CaO was studied in r2SCAN meta-GGA, where its atomic volume equals 13.9 Å^3/atom. In the lab, CaO (Fm-3m) shows a volume of 13.97 Å³/atom (293 K, diffraction).
ordered Sn0.5Ge0.5O2 [P-421m, no. 113] was studied in DFT (PBE), where its atomic volume equals 11.3 Å^3/atom.
Within r2SCAN meta-GGA, Cs2CaSnF6 [Fm-3m] is found to have an atomic volume of 19.8 Å^3/atom.
Within r2SCAN meta-GGA, SrP4O11 [C2, no. 5] is found to have an atomic volume of 14.9 Å^3/atom.
monazite LaPO4 was studied in r2SCAN meta-GGA, where its atomic volume equals 12.9 Å^3/atom. Experimentally, it has a volume of 12.79 Å³/atom (diffraction).
Rb2Ba(O2)2 [Fddd] was studied in r2SCAN meta-GGA, where its atomic volume equals 23.7 Å^3/atom.
Within r²SCAN+rVV10, CsCd2TlP2 [P4/nmm, no. 129] is found to have an atomic volume of 26.8 Å^3/atom.
Within r²SCAN+rVV10, low-temperature orthorhombic ammonia borane (NH3BH3) is found to have an atomic volume of 7.6 Å^3/atom. In experiments on it, the volume is 8.22 Å³/atom (200 K, diffraction).
Within r2SCAN meta-GGA, Ca2Ti5O12 [P-1, no. 2] is found to have an atomic volume of 12.6 Å^3/atom.
Within DFT (PBEsol), hcp Sc [P63/mmc] (at 4.5 GPa) is found to have an atomic volume of 22.1 Å^3/atom. In the lab, Sc (P63/mmc) at ambient pressure shows a volume of 24.97 Å³/atom (diffraction).
K [Fm-3m] was studied in DFT (PBEsol), where its atomic volume equals 71.2 Å^3/atom. In experiments on K (Im-3m), the volume is 75.62 Å³/atom (diffraction).
ordered In0.75Al0.25N [Pm, no. 6] ((001) plane strained biaxially by -1.5%) was studied in PET-OMAD-S (machine-learned potential), where its atomic volume equals 13.9 Å^3/atom.
Within HSE06 hybrid DFT, RbIO3 [R3m, no. 160] is found to have an atomic volume of 19.3 Å^3/atom. Measurements on RbIO3 (Pm-3m) find a volume of 18.47 Å³/atom (diffraction).
zinc-blende InP [F-43m] (+1% biaxial strain in the (111) plane) was studied in GFN1-xTB (tight binding), where its atomic volume equals 27.0 Å^3/atom. In the lab, unstrained InP (F-43m) shows a volume of 25.41 Å³/atom (diffraction).
Within r²SCAN+rVV10, vacancy-ordered double perovskite Cs2HfCl6 is found to have an atomic volume of 30.3 Å^3/atom.
SrZn3Te4 [I-42m, no. 121] was studied in HSE06 hybrid DFT, where its atomic volume equals 33.9 Å^3/atom.
BaRuPtAs2 [I4/mmm] was studied in r2SCAN meta-GGA, where its atomic volume equals 21.8 Å^3/atom.
Within DFT (PBE), LuBiO4 [C2/c, no. 15] is found to have an atomic volume of 13.2 Å^3/atom.
LiCoTe2 [R-3m, no. 166] was studied in PET-OMAD-S (machine-learned potential), where its atomic volume equals 20.5 Å^3/atom.
Within optB86b-vdW, Bi2BrCl [Cm] is found to have an atomic volume of 33.3 Å^3/atom.
rock-salt PbS (under an applied pressure of 3 GPa) was studied in DFT (PBEsol), where its atomic volume equals 24.5 Å^3/atom. In the lab, PbS (Fm-3m) at ambient pressure shows a volume of 25.86 Å³/atom (120 K, diffraction).
Au2Bi [Fd-3m, no. 227] (under an applied pressure of 2 GPa) was studied in DFT-LDA, where its atomic volume equals 20.3 Å^3/atom. As measured, Au2Bi (Fd-3m) at ambient pressure has a volume of 20.87 Å³/atom (diffraction).
Within rev-vdW-DF2, BiIrTe [Pca21, no. 29] is found to have an atomic volume of 23.8 Å^3/atom.
Within DFT (PBEsol), fluorite-type BaCl2 is found to have an atomic volume of 31.4 Å^3/atom. When it is measured, the volume is 32.95 Å³/atom (diffraction).
Within r2SCAN meta-GGA, CeMg4NiAg4 [P4/m, no. 83] is found to have an atomic volume of 18.8 Å^3/atom.
Within optB88-vdW, HfZr2N3 [I4/mmm, no. 139] is found to have an atomic volume of 12.0 Å^3/atom.
Within r2SCAN meta-GGA, KAuS2 [P4/mbm] is found to have an atomic volume of 24.8 Å^3/atom.
Within MACE-MPA-0 (machine-learned potential), Pb2SnSe3 [I4/mmm, no. 139] is found to have an atomic volume of 29.4 Å^3/atom.
Within r²SCAN+U, tetragonal CuFe2O4 [I41/amd, no. 141] is found to have an atomic volume of 10.6 Å^3/atom.
Within r2SCAN meta-GGA, ThCr2Si2-type PrNi2As2 [I4/mmm] is found to have an atomic volume of 16.8 Å^3/atom.
Within r2SCAN meta-GGA, LaMn2CAs [Cmcm, no. 63] is found to have an atomic volume of 17.1 Å^3/atom.
LaMgAsI2 [P2/m] was studied in r²SCAN+rVV10, where its atomic volume equals 33.7 Å^3/atom.